{"compound": "SrPt4ZnSb", "space_group": "R-3", "method": "DFT-r2SCAN", "imaginary part of the dielectric constant due to interband transitions at 3 eV": 13, "imaginary part of the dielectric constant due to interband transitions at 5 eV": 6.3}
{"compound": "CsNaMoCl₆", "space_group": "P312, No. 149", "system": "under biaxial strain of +2.4% in the (0001) plane, other dimensions fixed", "method": "DFT-HSE06", "magnetization M [Bohr magnetons per atom]": 0.22}
{"compound": "orthorhombic tridymite (silicon(IV) oxide)", "space_group": "C222₁, No. 20", "system": "under an applied pressure of 3 GPa", "method": "DFT-HSE06", "atomic volume [A^3/atom]": 13.7, "lab value": "SiO2 (C2221) at ambient pressure: volume = 15.08 Å³/atom (diffraction)"}
{"compound": "La₂Pd₂In", "space_group": "Immm, No. 71", "method": "DFT-r2SCAN", "bare plasma frequency ω_pl [eV]": 3.75, "root-mean-square Fermi velocity [×10⁵ m/s]": 4.34, "ρ·λ [×10⁻¹⁶ Ω m²]": 16.0, "lowest plasma frequency ω_p [eV]": 3.59, "maximum plasma frequency [eV]": 3.96, "ρλ product along the best axis [×10⁻¹⁶ Ω m²]": 15.0}
{"compound": "CsRe₃O₆F₁₀", "space_group": "P1̄, No. 2", "method": "DFT-r2SCAN", "average QTAIM atomic volume of Cs [Å³]": 35.8, "average QTAIM atomic volume of Re [Å³]": 9.0, "average QTAIM atomic volume of O [Å³]": 17.5, "average QTAIM atomic volume of F [Å³]": 15.1}
{"compound": "Ba₈Sc", "space_group": "I4/mmm, No. 139", "method": "DFT-r2SCAN", "atomic volume [A^3/atom]": 59.5}
{"compound": "Zr₂ZnGe", "space_group": "P2₁/m, No. 11", "method": "DFT-r2SCAN", "unscreened intraband plasma energy [eV]": 3.79, "smallest principal Drude plasma energy ħω_p [eV]": 2.42, "energy of the lowest-lying plasmon [eV]": 16.28, "solar absorptance of an opaque sample [%]": 51, "T_lum (film thickness 10 nm) [%]": 31, "width of the photon-energy range with hyperbolic dispersion [eV]": 0.00}
{"compound": "CaRhAlSi₂", "space_group": "I4̄m2, No. 119", "method": "DFT-r2SCAN", "real part of the dielectric constant at a wavelength of 633 nm": 8.1, "optical dielectric constant (imaginary part, 633 nm)": 21}
{"compound": "Cs₂ZnSnTe₄", "space_group": "I4̄2m, No. 121", "system": "Pb(Sn), 1 of 4 replaced", "method": "r2SCAN+SOC", "remark": "doubtful: it includes the strain energy of another functional's geometry", "substitution energy E_sub [eV]": 0.58}
{"compound": "ZrRhAl2", "space_group": "P4/mmm", "system": "Ga substituting for Al, 1 in 16", "method": "DFT-HSE06", "substitution energy E_sub [eV]": 0.32}
{"compound": "MnSiO₄", "space_group": "I4₁md, No. 109", "method": "DFT-r2SCAN", "G [GPa]": 168, "Young's modulus E [GPa]": 421}
{"compound": "β-aluminium trifluoride", "system": "(110) slab, outermost layer half a layer of Al₂F₂, subsurface 4 F, from the bulk band edges", "method": "DFT-HSE06", "surface electron affinity (EA) [eV]": 2.65}
{"compound": "InGa₂As₃", "space_group": "Cc, No. 9", "system": "V(In)", "method": "DFT-HSE06", "transition level ε(+1/−3) measured from the VBM [eV]": 0.71, "transition level ε(+1/−3) measured down from the CBM [eV]": 0.30}
{"compound": "SrTh₂N₃", "space_group": "P3̄m1, No. 164", "method": "DFT-r2SCAN", "bulk modulus B [GPa]": 139}
{"compound": "Ca₂TiSe₄", "space_group": "Cmmm, No. 65", "method": "DFT-PBEsol", "remark": "doubtful: the gap is so narrow that the bands may be inverted", "harmonic mean of the directional hole effective masses [m₀]": 0.237}
{"compound": "Y₄AuPSe₂", "space_group": "P2/m, No. 10", "method": "DFT-r2SCAN", "44 component of the elastic stiffness tensor in Voigt notation [GPa]": 50.5, "55 component of the elastic stiffness tensor in Voigt notation [GPa]": 50.0, "66 component of the elastic stiffness tensor in Voigt notation [GPa]": 40.4, "15 component of the elastic stiffness tensor in Voigt notation [GPa]": -17.1, "25 component of the elastic stiffness tensor in Voigt notation [GPa]": 19.8, "35 component of the elastic stiffness tensor in Voigt notation [GPa]": 0.9}
{"compound": "Y2PtSn", "space_group": "P21/m", "system": "(001) surface, ending in Y over Sn", "method": "DFT-r2SCAN", "surface energy σ [J m⁻²]": 1.08}
{"compound": "lanthanum silver oxysulfide (LaAgOS)", "space_group": "P4/nmm, No. 129", "method": "r2SCAN with spin–orbit coupling", "undoped conductivity σ divided by scattering time τ at 900 K [×10¹⁸ per Ω m s]": 9.9e-05}
{"compound": "Mg₂Si₂AsP₃", "space_group": "C2, No. 5", "system": "Si(Mg)", "method": "r2SCAN with HSE06 band edges", "zero-phonon transition energy for hole capture by the q = +1 defect [eV]": 1.22, "reorganization energy for hole capture by the q = +1 defect [eV]": 0.40, "mean phonon energy ħω for hole capture at q = +1 [meV]": 34, "Huang–Rhys factor (lower bound) for hole capture in the +1 charge state": 11.6, "ΔE_b (classical, nonradiative hole capture, q = +1) [eV]": 0.43, "PL peak position for radiative hole capture by the +1 charge state [eV]": 0.83}
{"compound": "HgCd3Te4", "space_group": "I-42m", "method": "GW (G₀W₀@r2SCAN)", "calculated lowest direct bandgap [eV]": 1.27, "Z_VBM": 0.76, "Z_CBM": 0.78, "calculated fundamental gap including spin–orbit effects [eV]": 1.02, "calculated smallest direct gap including spin–orbit coupling (SOC) [eV]": 1.02, "lab value": "Cd0.75Hg0.25Te (alloy, F-43m): optical gap = 1.03 eV (film, electrodeposited, annealed at 300 C, optical absorption)"}
{"compound": "LiNbAs2O7", "space_group": "P1", "method": "DFT-r2SCAN", "atomic volume [A^3/atom]": 13.2}
{"compound": "C-type scandium sesquioxide", "system": "(Si(Sc) + V(Sc)) complex", "method": "DFT-HSE06", "remark": "the host may rearrange around Si_Sc–v_Sc(+1)", "metastable transition level ε(+1/0) measured from the VBM [eV]": 1.88, "metastable transition level ε(+1/0) measured down from the CBM [eV]": 3.81}
{"compound": "tetragonal bismuth(III) oxychloride", "space_group": "P4/nmm, No. 129", "method": "DFT-HSE06", "calculated band gap [eV]": 3.58, "lab value": "band gap = 3.22 eV"}
{"compound": "1L Bi₂Se₃ on a Zr(0001) electrode", "method": "r2SCAN+rVV10", "remark": "the sheet didn't stay whole", "work per unit area to rigidly separate the interface [J m⁻²]": 5.34, "interfacial spacing [Å]": 1.96, "contact work function [eV]": 4.40, "shift of the vacuum level caused by the 2D overlayer [eV]": 0.580}
{"compound": "ZnHfF₆", "space_group": "Fm3̄m, No. 225", "method": "PET-MAD-S 1.6 (machine-learned potential)", "bulk modulus B [GPa]": 87}
{"compound": "CaCuO2", "space_group": "P4/mmm", "method": "PBEsol+U", "frequency of the highest polar LO mode [1/cm]": 662}
{"compound": "BaZnH2O2At2", "space_group": "Cm", "method": "DFT-r2SCAN", "E_form [eV/atom]": -1.52}
{"compound": "GdAu₂Si₂", "space_group": "I4/mmm, No. 139", "method": "DFT-r2SCAN", "mean imaginary part of the interband dielectric function from 800 to 2500 nm": 25}
{"compound": "ZrTi₃Si₄O₁₆", "space_group": "C2, No. 5", "method": "LAK", "harmonic mean of the directional hole effective masses [m₀]": 1.593}
{"compound": "CaLaBiFeO₆", "space_group": "Pc, No. 7", "method": "r2SCAN+U", "net magnetization [T]": 0.35, "degree of spin polarisation at the Fermi energy [%]": -18}
{"compound": "Pa₄OsRh₃", "space_group": "Pmm2, No. 25", "method": "DFT-r2SCAN", "product of resistivity and electron mean free path along the least favourable axis [×10⁻¹⁶ Ω m²]": 19.9}
{"compound": "barium zinc oxide (BaZnO₂)", "space_group": "P3₁21, No. 152", "system": "N(O), in the growth environment that most promotes this defect", "method": "r2SCAN with HSE06 band edges", "formation energy ΔE_f with the Fermi level at the center of the bandgap [eV]": 2.54}